DFT results

Q: What does r2SCAN shifted to the HSE06 gap give for ZnCa2AsP (P2_1/m, #11)?
A: The principal refractive index at 589 nm (17° from a) is 3.38, the refractive index at 589 nm at 20° to the c axis is 3.56 and the refractive index at 589 nm for light polarized along b is 3.81.

Task: estimate the a learned potential, on slabs that it relaxed and DFT didn't result for Cu2MnAl Heusler alloy (Fm-3m) (face: (1 0 0)).
Answer: area-weighted surface energy of the Wulff shape (MLIP-relaxed slabs, no DFT relaxation) 1.76 J/m2, relative area of the predominant {hkl} family on the equilibrium crystal shape (ECS), from MLIP-optimized slabs without DFT reoptimization 64 %, equilibrium morphology flatness from MLFF-optimised slabs without DFT re-optimisation 1, elongation of the Wulff construction from slabs optimized with a machine learning interatomic potential but not with DFT 1, ECS sphericity from MLFF-relaxed slabs without DFT relaxation 0.96 and A({100})/A_total in the Wulff construction (slabs relaxed by MLIP only, not DFT) 6 %

Q: What does r2SCAN+U+rVV10 give for Cr2RbCs2Br7 (I4/mmm, #139)?
A: The Cr–Br nearest-neighbor distance is 2.64 Å, the Cs–Br nearest-neighbor distance is 3.60 Å and the Rb–Br nearest-neighbor distance is 3.67 Å.

Task: estimate the r2SCAN result for tricopper silicide (I4/mmm, #139).
Answer: 400–700 nm absorption cross section per volume of a sphere in water in the small-particle limit 25 μm²/μm³ and 700–1350 nm absorption cross section per volume of a sphere in water in the small-particle limit 3.2 μm²/μm³

Q: What does r2SCAN + spin-orbit coupling give for positive charge carriers (holes) in double perovskite BYNO?
A: The Seebeck coefficient (1e+18 cm⁻³ doping, 300 K) is 749 μV K⁻¹, the Seebeck coefficient (1e+19 cm⁻³ doping, 300 K) is 551 μV K⁻¹, the Seebeck coefficient (1e+20 cm⁻³ doping, 300 K) is 354 μV K⁻¹ and the Seebeck coefficient (1e+21 cm⁻³ doping, 300 K) is 167 μV K⁻¹.

Q: What does HSE06 + spin-orbit coupling give for CB electrons in lithium orthotantalate (P2/c, #13)?
A: The Seebeck coefficient (1e+18 cm⁻³ doping, 900 K) is -807 μV K⁻¹, the Seebeck coefficient (1e+19 cm⁻³ doping, 900 K) is -609 μV K⁻¹, the Seebeck coefficient (1e+20 cm⁻³ doping, 900 K) is -410 μV K⁻¹ and the Seebeck coefficient (1e+21 cm⁻³ doping, 900 K) is -212 μV K⁻¹.

Q: What does r2SCAN with hybrid band edges give for the 4H-SiC/amorphous P0.7Hf0.3O2.35 interface (remark: a learned potential made the glass)?
A: The valence band offset (barrier for holes) is 2.11 eV.

Q: What does r2SCAN+rVV10 give for CoCs2S2 (Ibam, #72)?
A: The m_h* (∥ c) is 1.5 m_e, the effective hole mass parallel to b is 18 m_e and the hole effective mass along the a axis is 20 m_e.

Task: estimate the PBEsol result for a (11-20)-oriented surface of Al4PtCo2Ru (R-3m, #166) (film 10.3 angstroms in thickness).
Answer: work function Φ 4.93 eV

Task: estimate the PBEsol result for PtMo3Nb4 (Pmmm, #47) (biaxial ε_∥ = +4.5%, (001) plane).
Answer: lowest zone-center optical phonon frequency (negative if imaginary) 72.07 cm⁻¹

Task: estimate the r2SCAN result for the (112) surface of MnRhPdGa (I-4m2).
Answer: γ_surf 1.59 J/m2

Task: estimate the HSE06 result for D022 Pt3Ta (I4/mmm, #139).
Answer: atomic volume 15.5 Å³ per atom
In the lab, Pt3Ta (Pmmn) shows a volume of 15.39 Å³/atom (diffraction).

Task: estimate the r2SCAN result for Sn3SeTe2 (P-3m1).
Answer: lowest zone-center optical phonon frequency (negative if imaginary) -49.05 cm⁻¹

Task: estimate the PBEsol result for K2Li2MgZnTe4 (Cm).
Answer: atomic volume 29.7 Å³ per atom

Task: estimate the r2SCAN result for PtSi64 (R-3m).
Answer: energy above the hull (EAH) 38 meV per atom, cohesive energy E_c 4.67 eV per atom, ρ_calc 2.54 g/cm3, SOC-corrected formation energy 0.018 eV per atom and E_coh (SOC) 4.64 eV per atom

Q: What does r2SCAN with HSE06 band edges give for substitutional La on the Ca site in ZnCaO2 (Pna2_1, #33) (optimal growth conditions for forming the defect)?
A: The formation energy ΔE_f with the Fermi level at the center of the bandgap is -0.62 eV.

Q: What does strained cells' stresses (r2SCAN) give for VCu2AgSe4 (P-42m, #111) (temperature: 600, bands: hse06, carriers: holes, doping: 19)?
A: The input longitudinal modulus for the AMSET calculation is 54 GPa.

Task: estimate the r2SCAN+U result for MnCo3O8 (P6_3mc, #186).
Answer: cobalt 3d occupation number per atom 6.9, barycentre of the filled part of the Co 3d band referenced to the valence band edge E_v -3.36 eV, manganese 3d occupation number per atom 4.8, barycentre of the filled part of the Mn 3d band referenced to the valence band edge E_v -4.13 eV, oxygen 2p occupation number per atom 4.8 and barycentre of the filled part of the O 2p band referenced to the valence band edge E_v -3.13 eV

Task: estimate the r2SCAN with HSE06 band edges result for Sr on the Mg site in strontium magnesium molybdate (I4/m, #87).
Answer: no. of unpaired e⁻ (charge +4) 0.00, no. of unpaired e⁻ (charge +1) 1 and no. of unpaired e⁻ (charge 0) 0.00

Task: estimate the r2SCAN+U result for MgNiO2 (Fd-3m).
Answer: calculated bandgap energy 3.75 eV

Q: What does G0W0@r2SCAN give for Mo4Y2O15 (P2_1/c, #14) (r2SCAN-optimized structure)?
A: The calculated bandgap energy is 5.75 eV.
Measurements on it find an optical gap of 3.5 eV (roughly, from a Tauc plot for an indirect gap, at an unstated temperature, by diffuse reflectance, on a powder).

Task: estimate the optB88-vdW result for SrC6 (Pm-3m, #221).
Answer: atomic volume 11.7 Å³ per atom

Task: estimate the r2SCAN+rVV10 with dielectric-dependent hybrid r2SCAN band edges result for a cubic Ge(110)/tetragonal CuInS2(110) stack (remark: not checked against measurements).
Answer: valence band offset E_v(film) − E_v(substrate) 1.00 eV and conduction band offset E_c(film) − E_c(substrate) 0.46 eV

Task: estimate the HSE06 result for KTP-type potassium germanyl phosphate.
Answer: calculated bandgap energy 5.64 eV

Task: estimate the r2SCAN result for Ga2Ge2O7 (C2/m, #12).
Answer: bulk modulus 173 GPa

Q: What does r2SCAN give for Pd2SrBa2 (Immm, #71)?
A: The Ba 5d projected DOS at the Fermi level (states/eV per Ba atom) is 0.59, the Sr 4d projected DOS at the Fermi level (states/eV per Sr atom) is 0.43 and the Pd 4d projected DOS at the Fermi level (states/eV per Pd atom) is 0.10.

Q: What does r2SCAN+rVV10 shifted to the HSE06 gap give for YAlSe3 (Cm)?
A: The calculated absorption onset energy minus bandgap is 0.39 eV, the direct-transition absorption onset at α = 10 × 10⁴ cm⁻¹ is 3.56 eV, the α_direct at λ = 589 nm is 0.00 per μm and the ideal solar cell efficiency for a 0.5 μm thick absorber with direct absorption only is 11.6 %.

Task: estimate the r2SCAN result for TiAl3-type Pt3V (remark: in its own antiferromagnetic order).
Answer: total magnetic moment per atom 0.00 μ_B/atom
Experiment gives Pt3V (I4/mmm) a saturation moment per atom of 0.025 μB (4.2 K, high-field magnetization to 150 kOe).

Q: What does r2SCAN give for actinium dihydride (Fm-3m, #225)?
A: The reflectivity for light of wavelength 450 nm is 41 %, the reflectivity for light of wavelength 550 nm is 46 %, the reflectivity for light of wavelength 633 nm is 25 % and the reflectivity for light of wavelength 650 nm is 22 %.

Q: What does r2SCAN give for ErFe2B2 (I4/mmm)?
A: The total mag. moment w/o 4f contribution is 3.22 μB per formula unit, the non-4f contribution to the magnetisation is 0.66 T and the P(E_F) in % without 4f magnetic moments is 29.

Q: What does r2SCAN give for SrVF7 (P21/m)?
A: The static dielectric constant ε_0 is 10.7.

Task: estimate the PBEsol result for Rb6ZnTl6Ge6 (R-3).
Answer: atomic volume 33.0 Å³ per atom